HSE06 hybrid DFT gives BaF₈Sn₂Zn (space group P1̄, #2) a calculated band gap of 4.6 eV.

HISS gives Pb5S4Se (space group I4/mmm) a calculated band gap of 0.9 eV.

r2SCAN meta-GGA gives ThMnSbN (space group P4/nmm) a calculated band gap of 0.6 eV.

AM05 gives CdOSeSr (space group P6₃mc, #186) a calculated band gap of 1.5 eV.

MVS gives cadmium diphosphide (space group Pna2₁, #33) (+1% biaxial strain in the (100) plane) a calculated band gap of 1.8 eV. In the lab, unstrained CdP2 (P43212) shows a band gap of 2.02 eV (single crystal, 293 K).

HSE06 hybrid DFT gives As₂CdHg₄I₄ (space group P2₁, #4) a calculated band gap of 1.6 eV.

HSE06 hybrid DFT predicts that I₄Li₂Mg (space group Cmmm, #65) (on the lattice of Li2CdI4) has a calculated band gap of 4.4 eV.

HISS gives CoPdSi₂ (space group Pmc2₁, #26) a calculated band gap of 0.0 eV.

r2SCAN+SOC gives the Au₂Nb(112̄0) surface (space group P6/mmm, #191) (6.9 Å film) a calculated band gap of 0.0 eV.

HSE06 hybrid DFT gives silver(I) chloride (space group P4/nmm, #129) a calculated band gap of 2.5 eV. Experiment gives AgCl (Fm-3m) a band gap of 3.2 eV (indirect).

r2SCAN meta-GGA gives sodium bismuth sulfide (space group I4₁/amd, #141) (-0.5% uniaxial strain along [110]) a calculated band gap of 1.0 eV. In experiments on NaBiS2 (alloy, Fm-3m), the band gap is 1.4 eV (nanostructure, optical absorption).

HSE06 hybrid DFT predicts that ClErO₃Ti (space group C2/m, #12) (remark: 4f levels left out) has a calculated band gap of 4.9 eV.

HISS predicts that the (100) surface of Mg3ZnO4 (space group Imm2) (7.0 Å film) has a calculated band gap of 4.6 eV.

HSE12 predicts that S2As2O9 (space group P21/c) (at 0.5 GPa) has a calculated band gap of 6.4 eV.

r2SCAN meta-GGA gives PRu₅V₂ (space group Pbam, #55) a calculated band gap of 0.0 eV.

r2SCAN+rVV10 gives Li₄N₆Si₂Sr₃ (space group C2/m, #12) a calculated band gap of 2.5 eV.